First-principles data

Within r²SCAN, tetragonal BaLiCl3 in I4/mcm, #140 is found to have a volume of 23.6 Å³/atom.
Mg3NiPd2 in Cmmm was studied in r²SCAN, where its volume equals 15.1 Å³/atom.
Within PBEsol, fluorite-type SrCl2 (at 3 GPa) is found to have a volume of 25.8 Å³/atom. Experimentally, SrCl2 (Fm-3m) at ambient pressure has a volume of 28.23 Å³/atom (diffraction).
Within r²SCAN+U+rVV10, trigonal Mo2Co3Br12 in P31m, #157 is found to have a volume of 26.6 Å³/atom.
LiTl2YF6 in Fm-3m was studied in r²SCAN+rVV10, where its volume equals 15.1 Å³/atom.
Within HSEsol, GaCsSe2-mC16 is found to have a volume of 33.6 Å³/atom.
Within PBE, wurtzite CdS in P63mc is found to have a volume of 26.0 Å³/atom. As measured, it has a volume of 25.12 Å³/atom (diffraction).
Within r²SCAN+U, monoclinic TcMnI2Cl4 in C2, #5 is found to have a volume of 30.1 Å³/atom.
Within r²SCAN, tetragonal HfUC2 in P4/mmm, #123 is found to have a volume of 14.0 Å³/atom.
Within r²SCAN, HfZrTi2N4 in P4mm is found to have a volume of 10.8 Å³/atom.
L-Mg2NF was studied in PBE, where its volume equals 11.3 Å³/atom. Measurements on it find a volume of 11.00 Å³/atom (diffraction).
Within PBE+rVV10L, CaF2-type CoSi2 (-0.75% uniaxial strain along [001]) is found to have a volume of 12.7 Å³/atom. Measurements on unstrained CoSi2 (Fm-3m) find a volume of 12.87 Å³/atom (diffraction).
Within r²SCAN, tetragonal Si5C in I-4m2, #119 is found to have a volume of 16.5 Å³/atom.
Within r²SCAN, Co2Sn in P63/mmc (at 6 GPa) is found to have a volume of 13.3 Å³/atom. In experiments on Co2Sn (P63/mmc) at ambient pressure, the volume is 12.62 Å³/atom (diffraction).
Within LDA, Al2NP in R3m (-1.6% biaxial strain in the (0001) plane) is found to have a volume of 14.3 Å³/atom.
Within PBE, β-HgS is found to have a volume of 26.8 Å³/atom. In experiments on it, the volume is 25.05 Å³/atom (diffraction).
monoclinic Cr2AlO5 in C2/c, #15 was studied in PBE, where its volume equals 9.6 Å³/atom.
Within r²SCAN+rVV10, rhombohedral SnHgCl6 in R-3, #148 is found to have a volume of 24.7 Å³/atom.
C2NS2Cl3 in P-1 was studied in PBE+D3, where its volume equals 20.4 Å³/atom. As measured, C2NS2Cl3 (P212121) has a volume of 20.88 Å³/atom (173 K, diffraction).
Within PBEsol, trigonal Al3PAs2 in P3m1, #156 (-1% biaxial strain in the (10-10) plane) is found to have a volume of 21.8 Å³/atom.
Within r²SCAN, B19 IrMo is found to have a volume of 14.8 Å³/atom. When it is measured, the volume is 14.64 Å³/atom (diffraction).
zinc-blende TaN was studied in r²SCAN, where its volume equals 13.3 Å³/atom. When TaN (P6/mmm) is measured, the volume is 11.28 Å³/atom (diffraction).
Within r²SCAN, cubic MoKO3 in Pm-3m, #221 is found to have a volume of 12.0 Å³/atom.
Within r²SCAN+rVV10, tetragonal BaKAs in P4/nmm, #129 is found to have a volume of 34.5 Å³/atom.